Calculated properties

## Sc-Ru-Ga compound Sc5RuGa2 (Pbam)
r²SCAN results
E_f: -0.55 eV/atom

## SrCoNi4 (P-6m2)
PET-OMat-S (machine-learned potential) results
E_f: 0.05 eV/atom

## MgZn2HgTe4 (magnesium zinc mercury telluride) (I-4)
MACE-MPA-0+D3(BJ) (machine-learned potential) results
E_f: -0.40 eV/atom

## titanium(IV) telluride (R3m)
r²SCAN+D4 results
E_f: -0.73 eV/atom
expt.: TiTe2 (P-3m1): formation enthalpy -50.9 kcal/mol

## Zr-Co-Cu compound Zr2CoCu (P4/mmm)
r²SCAN results
E_f: -0.20 eV/atom

## Ba4H4AtCl3 (I4mm)
PET-MAD-S 1.6 (machine-learned potential) results
E_f: -1.70 eV/atom

## Fe-Pt compound FePt8 (I4/mmm)
vdW-DF-C09 results
remark: doubtful: it includes the strain energy of another functional's geometry
E_f: -0.11 eV/atom

## rhombohedral potassium niobium oxide (R3m)
SevenNet-l3i5 (machine-learned potential) results
E_f: -2.45 eV/atom
expt.: KNbO3 (orthorhombic perovskite, Amm2): formation enthalpy -1336 kJ/mol (powder, 298 K, oxide melt solution calorimetry with thermochemical cycle)